Compound, Space group, observed, Functional, Result
Mo5SiP2, Immm, -, r2SCAN, unscreened plasma energy of free electrons 3.41 eV; least unscreened plasma energy over polarisations 2.36 eV; lowest plasmon 23.57 eV; sunlight absorbed by an opaque piece 43 %; daylight through a 10 nm film 21 %; width of hyperbolic range 0.00 eV
ScCoIr2B2, No. 65, -, r2SCAN, unscreened plasma energy of free electrons 3.69 eV; least unscreened plasma energy over polarisations 2.76 eV; lowest plasmon 23.77 eV; sunlight absorbed by an opaque piece 46 %; daylight through a 10 nm film 21 %; width of hyperbolic range 0.00 eV
titanium (Ti), No. 72, Ti (P63/mmc): plasma energy 2.52 eV (Drude fit by eye to infrared optical constants), r2SCAN, unscreened plasma energy of free electrons 2.18 eV; least unscreened plasma energy over polarisations 1.68 eV; lowest plasmon 9.37 eV; sunlight absorbed by an opaque piece 40 %; daylight through a 10 nm film 16 %; width of hyperbolic range 0.00 eV
DyNiGa, No. 62, -, r2SCAN, unscreened plasma energy of free electrons 3.52 eV; least unscreened plasma energy over polarisations 2.88 eV; lowest plasmon 14.36 eV; plasmonic quality −ε1/ε2 at 633 nm 0.10; sunlight absorbed by an opaque piece 40 %; daylight through a 10 nm film 28 %
Sr3Ca12Al, P4/mmm, -, r2SCAN, unscreened plasma energy of free electrons 2.51 eV; least unscreened plasma energy over polarisations 2.19 eV; lowest plasmon 4.39 eV; width of clear window above plasmon 0.00 eV; plasmonic quality −ε1/ε2 at 633 nm 1.7; sunlight absorbed by an opaque piece 29 %
ScRhPtAl, No. 216, -, r2SCAN, unscreened plasma energy of free electrons 5.87 eV; lowest plasmon 15.60 eV; plasmonic quality −ε1/ε2 at 633 nm 0.37; sunlight absorbed by an opaque piece 44 %; daylight through a 10 nm film 46 %; mean interband ε2 from 800 to 2500 nm 15
Cs3YTh2S6, C2/m, -, r2SCAN+rVV10, unscreened plasma energy of free electrons 2.53 eV; least unscreened plasma energy over polarisations 1.63 eV; lowest plasmon 12.89 eV; sunlight absorbed by an opaque piece 78 %; daylight through a 10 nm film 84 %; width of hyperbolic range 0.20 eV
Sr2Ni3CuSn4, No. 115, -, r2SCAN, unscreened plasma energy of free electrons 4.56 eV; least unscreened plasma energy over polarisations 3.71 eV; lowest plasmon 12.71 eV; plasmonic quality −ε1/ε2 at 633 nm 0.50; sunlight absorbed by an opaque piece 39 %; daylight through a 10 nm film 42 %
TiCrB2, No. 38, -, r2SCAN, unscreened plasma energy of free electrons 2.33 eV; least unscreened plasma energy over polarisations 1.92 eV; lowest plasmon 23.39 eV; sunlight absorbed by an opaque piece 43 %; daylight through a 10 nm film 25 %; width of hyperbolic range 0.00 eV
Mg3Pt2Ag, No. 65, -, r2SCAN, unscreened plasma energy of free electrons 6.75 eV; least unscreened plasma energy over polarisations 5.25 eV; lowest plasmon 14.51 eV; plasmonic quality −ε1/ε2 at 633 nm 1.0; sunlight absorbed by an opaque piece 25 %; daylight through a 10 nm film 31 %
Sr2CuZn5, No. 63, -, r2SCAN, unscreened plasma energy of free electrons 3.73 eV; least unscreened plasma energy over polarisations 3.21 eV; lowest plasmon 10.63 eV; plasmonic quality −ε1/ε2 at 633 nm 0.94; sunlight absorbed by an opaque piece 28 %; daylight through a 10 nm film 30 %
Ca3Ag2Ge3, No. 63, -, r2SCAN, unscreened plasma energy of free electrons 3.15 eV; least unscreened plasma energy over polarisations 2.34 eV; lowest plasmon 12.95 eV; sunlight absorbed by an opaque piece 53 %; daylight through a 10 nm film 26 %; width of hyperbolic range 0.00 eV
Ta2V3Cu, P63/mmc, -, r2SCAN, unscreened plasma energy of free electrons 2.93 eV; least unscreened plasma energy over polarisations 2.88 eV; lowest plasmon 19.66 eV; plasmonic quality −ε1/ε2 at 633 nm 0.00; sunlight absorbed by an opaque piece 37 %; daylight through a 10 nm film 17 %
YNiGa, No. 189, -, r2SCAN, unscreened plasma energy of free electrons 4.09 eV; least unscreened plasma energy over polarisations 3.43 eV; lowest plasmon 14.31 eV; sunlight absorbed by an opaque piece 42 %; daylight through a 10 nm film 21 %; width of hyperbolic range 0.00 eV
Ra2CaRuO6, No. 225, -, r2SCAN, unscreened plasma energy of free electrons 0.76 eV; lowest plasmon 0.71 eV; width of clear window above plasmon 0.33 eV; sunlight absorbed by an opaque piece 76 %; daylight through a 10 nm film 61 %; mean interband ε2 from 800 to 2500 nm 2.3
HfTaFe, No. 107, -, r2SCAN, unscreened plasma energy of free electrons 4.77 eV; least unscreened plasma energy over polarisations 4.32 eV; lowest plasmon 19.98 eV; sunlight absorbed by an opaque piece 41 %; daylight through a 10 nm film 18 %; width of hyperbolic range 0.00 eV
Ba3Pd3Au2, No. 63, -, r2SCAN, unscreened plasma energy of free electrons 2.28 eV; least unscreened plasma energy over polarisations 1.75 eV; lowest plasmon 20.70 eV; sunlight absorbed by an opaque piece 54 %; daylight through a 10 nm film 37 %; width of hyperbolic range 0.00 eV
CaMg6Si2, No. 123, -, r2SCAN, unscreened plasma energy of free electrons 4.85 eV; least unscreened plasma energy over polarisations 4.78 eV; lowest plasmon 12.53 eV; plasmonic quality −ε1/ε2 at 633 nm 0.27; sunlight absorbed by an opaque piece 35 %; daylight through a 10 nm film 16 %
Ca2Ni3Ge5, Ibam, -, r2SCAN, unscreened plasma energy of free electrons 3.67 eV; least unscreened plasma energy over polarisations 3.38 eV; lowest plasmon 16.20 eV; plasmonic quality −ε1/ε2 at 633 nm 0.19; sunlight absorbed by an opaque piece 41 %; daylight through a 10 nm film 32 %
Zn4Ga, No. 12, -, r2SCAN, unscreened plasma energy of free electrons 9.27 eV; least unscreened plasma energy over polarisations 6.93 eV; lowest plasmon 12.49 eV; plasmonic quality −ε1/ε2 at 633 nm 0.52; sunlight absorbed by an opaque piece 21 %; daylight through a 10 nm film 10 %
CaRhBi, No. 62, -, r2SCAN, unscreened plasma energy of free electrons 3.49 eV; least unscreened plasma energy over polarisations 3.06 eV; lowest plasmon 12.73 eV; sunlight absorbed by an opaque piece 48 %; daylight through a 10 nm film 44 %; width of hyperbolic range 0.00 eV
Zr4ZnSnC2, P-6m2, -, r2SCAN, unscreened plasma energy of free electrons 3.53 eV; least unscreened plasma energy over polarisations 1.48 eV; lowest plasmon 16.19 eV; plasmonic quality −ε1/ε2 at 633 nm 0.06; sunlight absorbed by an opaque piece 46 %; daylight through a 10 nm film 31 %
SrInGa, No. 44, -, r2SCAN, unscreened plasma energy of free electrons 2.60 eV; least unscreened plasma energy over polarisations 2.27 eV; lowest plasmon 11.57 eV; sunlight absorbed by an opaque piece 42 %; daylight through a 10 nm film 13 %; width of hyperbolic range 0.00 eV
Y8BSe4S3, No. 166, -, r2SCAN, unscreened plasma energy of free electrons 2.84 eV; least unscreened plasma energy over polarisations 2.40 eV; lowest plasmon 17.14 eV; plasmonic quality −ε1/ε2 at 633 nm 0.40; sunlight absorbed by an opaque piece 52 %; daylight through a 10 nm film 63 %